Simulation summary

DFT-r2SCAN gives kagome Bi$_{5}$CsTi$_{3}$ a cell volume per atom of 32 Å³ per atom.

DFT-PBEsol gives orthorhombic IrW$_{5}$ [Cmmm] an elastic Debye temperature θ$_{D}$ of 309.6 K.

DFT-r2SCAN gives MgAuP [P3m1] a g(E$_{F}$) of 0.18 per eV per atom.

DFT-r2SCAN predicts that monoclinic CsO$_{6}$UV [P2$_{1}$/c] has a formation energy relative to the convex hull of 0.0 meV per atom, an energy of cohesion of 6.04 eV per atom, a density ρ of 5.42 g cm⁻³ and an E$_{form}$ (SOC) of -2.958 eV per atom. In experiments on it, the density is 5.51 g/cm³ (margaritasite).

DFT-r2SCAN predicts that monoclinic BaO$_{5}$Si$_{2}$ has an average electron effective mass of 0.49 m0.

HSE06 + spin-orbit coupling predicts that In0.125Ga0.875As/Al0.875Ga0.125As0.6875P0.3125 on In0.125Ga0.875As(001) has a CBM of Al$_{0.875}$Ga$_{0.125}$As$_{0.6875}$P$_{0.3125}$ relative to In$_{0.125}$Ga$_{0.875}$As of 0.222 eV, a VBM of In$_{0.125}$Ga$_{0.875}$As relative to Al$_{0.875}$Ga$_{0.125}$As$_{0.6875}$P$_{0.3125}$ of 0.560 eV, a theoretical E$_{g}$(In$_{0.125}$Ga$_{0.875}$As) of 1.05 eV and a theoretical E$_{g}$(Al$_{0.875}$Ga$_{0.125}$As$_{0.6875}$P$_{0.3125}$) of 1.83 eV.

DFT-HSE06 predicts that monoclinic Ca$_{2}$O$_{6}$VW [C2/m] has a theoretical minimum direct energy gap of 1.43 eV and a theoretical band gap with SOC of 1.11 eV.

r²SCAN+rVV10 gives GeTe(100) (Fm-3m) covered by Zr$_{5}$Te$_{6}$(10-11) (P-3m1) (remark: this method failed a lab check: work of separation) an ideal work of separation (W$_{sep}$) of 0.463 J m⁻².

r²SCAN+rVV10 predicts that monoclinic CF$_{12}$O$_{2}$Te$_{2}$(041) surface [C2/m] has a surface energy σ of 0.1 J m⁻².

DFT-r2SCAN gives Zr3GeO8 [I-42m] (at 3 GPa) a cell volume per atom of 11 Å³ per atom. Experimentally, Zr3GeO8 (I-42m) at ambient pressure has a volume of 10.91 Å³/atom (diffraction).

DFT-r2SCAN predicts that Heusler AlCo$_{2}$V(111) surface (terminated by half a layer of Co over Al) has a workfunction of 3.9 eV.

DFT-r2SCAN predicts that tetragonal Al$_{6}$HfSc [P4/mmm] has a L* value of 79, an a* coordinate in CIELAB color space of -5, a yellowness (b*) of -2 and a CIELAB chroma of 5.

r²SCAN and HSE06 gives orthorhombic F$_{5}$GdK$_{2}$ [Pnma] a centre of the most intense infrared absorption band of 341 cm⁻¹, an IR intensity of the most intense mode of 220 km/mol, a total integrated IR intensity of 1610 km/mol and a highest polar LO phonon frequency of 444 cm⁻¹.

DFT-PBEsol predicts that orthorhombic CoIrLaZr$_{2}$ [Cmcm] (remark: without LO-TO splitting) has a maximum zone-center phonon frequency (no LO-TO splitting) of 252 cm⁻¹.

DFT-PBEsol gives monoclinic LaNaSe$_{4}$Sr$_{2}$ [P2/m] (-1.5% biaxial strain in the (001) plane) a strain energy of 3.057 meV per atom and an average in-plane normal stress (+ tensile, − compressive) of -1.163 GPa.

r²SCAN+U predicts that triclinic MgMo$_{3}$O$_{14}$Sr$_{6}$ [P1] has a first-neighbor distance r(Mo–O) of 1.87 Å, a first-neighbor distance r(Mg–O) of 2.00 Å and a first-neighbor distance r(Sr–O) of 2.32 Å.

DFT-r2SCAN predicts that rhombohedral Ir$_{3}$Mg$_{2}$P [R-3m] has an interband ε$_{2}$ at 0.5 eV of 75, an interband ε$_{2}$ at 0.75 eV of 57, an interband ε$_{2}$ at 1 eV of 43, an interband ε$_{2}$ at 1.25 eV of 31, an interband ε$_{2}$ at 1.5 eV of 34 and an interband ε$_{2}$ at 2 eV of 25.

r²SCAN+rVV10 predicts that monoclinic CuNiS$_{4}$ [C2/c] has an avg. Bader vol. (Cu) of 13.6 Å³, an avg. Bader vol. (Ni) of 11.9 Å³ and an avg. Bader vol. (S) of 20.4 Å³.

r²SCAN + spin-orbit coupling predicts that holes in the valence band of cubic AlO$_{2}$Tl [Fd-3m] has a thermopower at 600 K for a doping level of 1e+18 cm⁻³ of 820 uV/K, a thermopower at 600 K for a doping level of 1e+19 cm⁻³ of 622 uV/K, a thermopower at 600 K for a doping level of 1e+20 cm⁻³ of 424 uV/K and a thermopower at 600 K for a doping level of 1e+21 cm⁻³ of 225 uV/K.

HSE06 + spin-orbit coupling gives the ZnMgSe (87.5% Zn)–MgS heterointerface, pseudomorphic on GaAs(001) a CBM of MgS relative to Zn$_{0.875}$Mg$_{0.125}$Se of 0.553 eV, a VBM of Zn$_{0.875}$Mg$_{0.125}$Se relative to MgS of 1.563 eV, a theoretical E$_{g}$(Zn$_{0.875}$Mg$_{0.125}$Se) of 2.418 eV and a theoretical E$_{g}$(MgS) of 4.534 eV.

DFT-r2SCAN predicts that TiWN3 [C2/m] has a density ρ of 8.29 g cm⁻³, an energy of cohesion of 6.38 eV per atom and a density of states at the Fermi energy of 0.25 per eV per atom.

DFT-r2SCAN predicts that BaYPd4In2 [P-6m2] has a Re ε$_{r}$ at 633 nm wavelength of -3.3 and a dielectric loss factor ε″ at 633 nm wavelength of 8.9.

DFT-r2SCAN predicts that a disordered solid solution of Ca$_{2}$Ga$_{1.786}$Al$_{0.214}$O$_{5}$ [Ima2] has a ⟨d$_{NN}$(Ga–O)⟩ of 1.94 Å and a ⟨d$_{NN}$(Al–O)⟩ of 1.90 Å.

DFT-r2SCAN gives trigonal Al$_{4}$C$_{4}$Hf [P-3m1] an elastic stiffness constant C$_{11}$ of 382 GPa, an elastic stiffness constant C$_{12}$ of 124 GPa, an elastic stiffness constant C$_{13}$ of 70.7 GPa, an elastic stiffness constant C$_{33}$ of 397 GPa, an elastic stiffness constant C$_{44}$ of 127 GPa and an elastic stiffness constant C$_{14}$ of 11.8 GPa.